[HSE06] tetragonal In2S2Se [I41md]: computed band gap = 2.76 eV
[mBEEF] trigonal Fe3LaSr2O9 [P-3m1], +1% (0001) biaxial strain: density of states within about 0.4 eV of the Fermi level = 0.218 states/eV per atom, spin polarisation near the Fermi level = -7.18 %, largest spin moment on one atom = 3.550 μB [observed: unstrained Fe3LaSr2O9 (P-3c1): ordered moment 2.53 μB (for Fe, 5 K, neutron powder diffraction)]
[r2SCAN+U] orthorhombic Mg3CuO4 [Cmmm]: density = 4.42 g/cm³, energy above competing phases = 38 meV/atom
[r2SCAN+rVV10] Ba4PdSBr2 [P2/m]: magnetisation = 0.064 T, spin polarisation at Fermi level = 41 %
[r2SCAN+rVV10] Ba(110)/rock salt-structured KCl(001) interface (remark: this method failed a lab check: a work of adhesion's change between two substrates): work of separation = 0.24 J/m², work of adhesion (at most twice the metal's surface energy) = 0.24 J/m², contact angle = 114 degrees
[HSE06] Ba3V1.5As0.5O8 [R-3m], random alloy: computed band gap = 5.47 eV
[HSE06] MgTe0.75Se0.25 [P63mc], statistically disordered mixed crystal: computed band gap with spin-orbit coupling = 2.93 eV, computed gap bowing = 1.57 eV, bowing with spin-orbit coupling = 1.64 eV
[r2SCAN+rVV10] monoclinic AlIn2F5 [C2/c]: energy above hull = 42 meV/atom, cohesive energy = 4.54 eV/atom, density = 4.88 g/cm³
[r2SCAN] ThB4 [P4/mbm]: states at the Fermi level per eV per atom of its element (Th 6d) = 0.26, states at the Fermi level per eV per atom of its element (Th 5f) = 0.34, states at the Fermi level per eV per atom of its element (B 2p) = 0.099
[r2SCAN] triclinic RuP3O9 [P-1]: effective density of valence states at 300 K = 6.4e+20 per cm³, distance to the next valence band of its spin = 0.11 eV, distance to the valence top of the other spin = 0.05 eV
[r2SCAN] tetragonal Pt12CrHf3 [P4/mmm]: mean Bader charge (Hf) = 2.00 e, mean Bader charge (Cr) = 1.14 e, mean Bader charge (Pt) = -0.59 e
[r2SCAN] α-VBiPbO5: mean phonon frequency (Pb) = 67 cm-1, mean phonon frequency (Bi) = 104 cm-1, mean phonon frequency (V) = 412 cm-1, mean phonon frequency (O) = 381 cm-1
[r2SCAN+rVV10] Cu(111) on Ru7B3(0001): work of separation = 3.86 J/m², shortest distance across = 2.46 Å, contact potential = 0.30 eV
[r2SCAN shifted to the HSE06 gap] orthorhombic PtCaP2O7 [Imma]: refractive index at 589 nm (along a) = 2.03, refractive index at 589 nm (along b) = 1.82, refractive index at 589 nm (along c) = 1.85
[HSE06] tetragonal RuSrO4(112) slab [I41/a], terminated by O over O, from the bulk band edges: surface ionization energy = 6.50 eV
[r2SCAN+U] cubic NiSr3O4 [I-43m]: formation energy = -2.44 eV per atom